DFT results

We ran r2SCAN on BaRh(PO4)2 [C2/m] and found that its energy above hull is 18 meV/atom, its cohesive energy is 5.36 eV/atom, its states at Fermi level is 0.22 per eV per atom, its unenhanced Sommerfeld coefficient is 6.4 mJ/(mol K²) and its density is 4.40 g/cm³. We ran r2SCAN on Zr₃Pd₄Si₄ [Immm, no. 71] and found that its energy above hull is 9 meV/atom, its cohesive energy is 5.68 eV/atom, its states at Fermi level is 0.18 per eV per atom, its unenhanced Sommerfeld coefficient is 4.6 mJ/(mol K²) and its density is 7.59 g/cm³. When melt-quenched amorphous B₁₃.₃Y₁₁.₇Si₇.₄Al₆.₇O₅₇.₈N₃ is calculated with r²SCAN+rVV10 (remark: a learned potential made the glass), the vibrational entropy at 300 K is 1.83 k_B per atom and the zero-point energy is 98.1 meV/atom. We ran r²SCAN+rVV10 on Fr₅Pt₃N₃ [P6̄2m, no. 189] and found that its energy above hull is 0.0 meV/atom, its states at Fermi level is 0.31 per eV per atom, its unenhanced Sommerfeld coefficient is 8.1 mJ/(mol K²), its density is 8.59 g/cm³ and its formation energy with spin-orbit coupling is -0.206 eV/atom. We ran PBEsol on InAl₅Sb₆ [R3, no. 146] and found that its lowest optical phonon at the zone centre (negative if imaginary) is 40.30 cm⁻¹, its mean linear thermal expansion coefficient at 300 K is 3.488 10⁻⁶/K, its mean Grüneisen parameter at 300 K is 0.425, its heat capacity at constant pressure at 300 K is 276.7 J/(mol K) and its entropy at 298.15 K is 423.1 J/(mol K). We ran r2SCAN on Ag₉In₄ with Sb substituted for 2 of the 16 In atoms and found that its volume change on forming from the elements is -6.02 %, its heat of formation is -0.0311 eV/atom and its energy above competing phases is 0.030 eV/atom. When CaPbTi2O6 [Amm2] is calculated with PBEsol, the lowest optical phonon at the zone centre (negative if imaginary) is 72.68 cm⁻¹, the heat capacity at constant pressure at 300 K is 198.0 J/(mol K) and the entropy at 298.15 K is 217.2 J/(mol K). We ran r2SCAN on Hf6ZnSn2 [P-62m] and found that its energy above hull is 0.0 meV/atom, its cohesive energy is 5.46 eV/atom, its states at Fermi level is 0.69 per eV per atom, its unenhanced Sommerfeld coefficient is 14.76 mJ/(mol K²), its density is 11.94 g/cm³ and its formation energy with spin-orbit coupling is -0.331 eV/atom. When rock salt PbSe (element: Pb) is calculated with r²SCAN+rVV10, harmonic, at constant volume, the harmonic heat capacity at 298 K by r2SCAN is 49.2 J/(mol K). Measurements on it find a heat capacity of 50.2 J/(mol K) (298.15 K, evaluated compilation). We ran r²SCAN+U on CoO [R3̄m, no. 166] and found that its isochoric heat capacity (50 K) is 4.4 J/(mol K), its isochoric heat capacity (100 K) is 17.0 J/(mol K), its isochoric heat capacity (200 K) is 34.4 J/(mol K), its isochoric heat capacity (298 K) is 41.6 J/(mol K), its isochoric heat capacity (600 K) is 47.6 J/(mol K) and its isochoric heat capacity (1000 K) is 49.0 J/(mol K). Measurements on CoO (Fm-3m) find a heat capacity of 55.2 J/(mol K) (298.15 K). When FePt₃Ga [C2/c, no. 15] is calculated with r2SCAN, the energy above hull is 38 meV/atom, the cohesive energy is 5.35 eV/atom, the states at Fermi level is 0.41 per eV per atom, the unenhanced Sommerfeld coefficient is 4.85 mJ/(mol K²), the density is 16.17 g/cm³ and the formation energy with spin-orbit coupling is -0.415 eV/atom. When Y₂Ni₄AlSi₃ [P4̄m2, no. 115] is calculated with PBEsol+DMFT, the electronic heat capacity coefficient γ is 14.67 mJ/(mol K²). We ran r2SCAN on La₃Ni₂Sn₂ [Immm, no. 71] and found that its energy above hull is 91 meV/atom, its cohesive energy is 4.55 eV/atom, its states at Fermi level is 0.76 per eV per atom, its unenhanced Sommerfeld coefficient is 12.46 mJ/(mol K²), its density is 6.82 g/cm³ and its formation energy with spin-orbit coupling is -0.605 eV/atom. When BaMgAu [P4/nmm, no. 129] is calculated with r2SCAN, the energy above hull is 1 meV/atom, the cohesive energy is 2.97 eV/atom, the states at Fermi level is 0.75 per eV per atom, the unenhanced Sommerfeld coefficient is 5.31 mJ/(mol K²), the density is 6.52 g/cm³ and the formation energy with spin-orbit coupling is -0.596 eV/atom. When SrNb2O6 [C2/m] is calculated with PBEsol, the lowest optical phonon at the zone centre (negative if imaginary) is 107.7 cm⁻¹, the mean electronic relative permittivity is 4.173, the mean linear thermal expansion coefficient at 300 K is 3.876 10⁻⁶/K, the mean Grüneisen parameter at 300 K is 0.489, the heat capacity at constant pressure at 300 K is 172.62 J/(mol K) and the entropy at 298.15 K is 189.36 J/(mol K). In experiments on SrNb2O6 (P21/c), the heat capacity is 170.2 J/(mol K) (298.15 K) and the standard entropy is 173.9 J/(mol K) (298.15 K, low-temperature heat capacity). When Na₂CaLaF₈ [Pmmm, no. 47] is calculated with r2SCAN, the energy above hull is 69 meV/atom, the cohesive energy is 4.75 eV/atom, the states at Fermi level is 0.33 per eV per atom, the unenhanced Sommerfeld coefficient is 9.4 mJ/(mol K²) and the density is 3.69 g/cm³.